DFT results

At the r2SCAN meta-GGA level, α-trimanganese tetraoxide shows a volume of 11 Å³/atom. Experiment gives it a volume of 11.16 Å³/atom (diffraction).
According to r2SCAN+rVV10, Fe2ZrS7 [Pmn21] has a volume of 19 Å³/atom.
According to r2SCAN with spin–orbit coupling, n-type carriers in YAsSe [Pnma, orthorhombic] (remark: The undoped crystal's own electrons and holes change the coefficient by 10 μV/K or more up to 10¹⁹ per cm³ at 300 K, up to 10¹⁹ at 600 K and up to 10²⁰ at 900 K, and the second set's often at heavier doping and lower temperature too. Those values hang on the gap, and on giving electrons and holes the same relaxation time. r2SCAN usually makes a gap too narrow) has a highest power factor over relaxation time (600 K) of 60 ×10¹⁰ W/(m K² s) and a highest power factor over relaxation time (900 K) of 87 ×10¹⁰ W/(m K² s).
At the r2SCAN meta-GGA level, Cm6TeO12 [R-3, rhombohedral] shows a volume of 15 Å³/atom.
At the r2SCAN meta-GGA level, NaCrSeS [R3m, rhombohedral] (at 300 kelvin) shows a median free path (heat carriers) of 20 nm, a median speed (heat carriers) of 2.6 km/s and a median lifetime (heat carriers) of 7.3 ps.
At the r2SCAN meta-GGA level, YScRh2 [P4/mmm, tetragonal] shows a calculated band gap of 0.0 eV.
At the r2SCAN meta-GGA level, Tl3Mg2PaS6 [C2/m, monoclinic] shows a mean electron effective mass of 2.50 m_e.
At the r2SCAN meta-GGA level, La4NiSi3 [Pmm2, orthorhombic] (remark: metallic, and in good metals electrons carry most of the heat) shows a Debye temperature of 225 K and a minimum lattice thermal conductivity of 0.51 W/(m K).